half-Heusler MgAuSn by DFT-r2SCAN → volume 22.2 Å³ per atom [expt.: volume 21.95 Å³/atom (diffraction)]
cubic Rb$_2$PbZnF$_6$ (Fm$\bar{3}$m), external pressure of 7.5 GPa by vdW-DF → volume 16.8 Å³ per atom
cubic NaAu$_2$ (Fd$\bar{3}$m) by DFT-r2SCAN → volume 20.1 Å³ per atom [expt.: volume 20.16 Å³/atom (diffraction)]
orthorhombic RhPdZnIn (Cmm2) by DFT-r2SCAN → volume 15.2 Å³ per atom
trigonal CuBe$_4$CoO$_6$ (P$\bar{3}$m1) by r²SCAN+U → volume 7.8 Å³ per atom
BaCdAl2Si (Imm2) by PET-MAD-S 1.6 (machine-learned potential) → volume 23.4 Å³ per atom
monoclinic CsAgAsCl$_6$ (C2), -0.5% [001] uniaxial strain by DFT-r2SCAN → volume 33.8 Å³ per atom
cubic Hf$_4$NiRh (F$\bar{4}$3m) by DFT-r2SCAN → volume 18.5 Å³ per atom
tetragonal Bi$_2$Cu$_2$O$_2$TeSe (P4mm) by DFT-r2SCAN → volume 18.4 Å³ per atom
monoclinic Au$_9$Sn (C2/m) by DFT-r2SCAN → volume 18.1 Å³ per atom
tetragonal ZrZnAg (P4/nmm) by DFT (LDA) → volume 17.0 Å³ per atom
hexagonal RbSnBi (P6$_3$mc) by DFT-r2SCAN → volume 41.2 Å³ per atom
tetragonal AcCdPO (P4/nmm) by DFT-r2SCAN → volume 21.3 Å³ per atom
orthorhombic CsMnPO$_3$F$_3$ (C222$_1$) by r²SCAN+U → volume 15.9 Å³ per atom [expt.: volume 15.84 Å³/atom (293 K, diffraction)]
Al3Ga5Si4O20 (P1) by DFT-PBEsol (remark: doubtful: the cell isn't fully relaxed) → volume 11.4 Å³ per atom
rhombohedral ordered In$_{0.4}$Al$_{0.6}$N (R$\bar{3}$m) by PET-OMat-S (machine-learned potential) → volume 10.2 Å³ per atom